DFT results

We ran DFT-r2SCAN on CaAu₃Sn [P4/nmm] and found that its width of hyperbolic range is 0.00 eV and its mean interband ε2 from 800 to 2500 nm is 42.

We ran r2SCAN+rVV10 on Sr₂Au₁₇ [R3̄m] and found that its bulk modulus is 128 GPa.

When Rb₂ZrSe₃ [Cmcm] is calculated with r2SCAN+rVV10, the electron effective mass is 0.71 m_e.

When a Mg-on-Ag substitution (Mg_Ag) (5-fold site) in triclinic Ag₂Mo₂O₇ (1 in 8) is calculated with DFT-HSE06, the calculated widest gap near the Fermi level is 2.523 eV and the calculated gap between filled and empty levels is 0.000 eV. As measured, undoped Ag2Mo2O7 (P-1) has a band gap of 2.63 eV (diffuse reflectance).